Experimental results

When YMg2 (P63/mmc) is measured, the formation enthalpy is -36.01 kJ/mol.